r²SCAN+rVV10 predicts that ClCr2ISe2 in Pmm2, #25 has a cell volume per atom of 24 Å3/atom. HSE gives N12P5Sr9 in C2/m, #12 a cell volume per atom of 16 Å3/atom. r²SCAN gives D019 Ni3Zr a cell volume per atom of 13 Å3/atom. In the lab, Ni3Zr (P63/mmc) shows a volume of 13.13 Å³/atom (diffraction). PET-OMAD-S (machine-learned potential) gives SrCaF4 in P4/mmm a cell volume per atom of 15 Å3/atom. GGA-PBEsol gives ScAu2Al in Fm-3m a cell volume per atom of 17 Å3/atom. r²SCANh gives MgBe2H6 in C2 a cell volume per atom of 9 Å3/atom. r²SCAN+rVV10 predicts that Br4NbO2W in Cm, #8 has a cell volume per atom of 22 Å3/atom. GGA-PBEsol gives aluminum arsenide (-0.75% isotropic strain within the (110) plane) a cell volume per atom of 23 Å3/atom. Experimentally, unstrained AlAs (F-43m) has a volume of 22.67 Å³/atom (diffraction).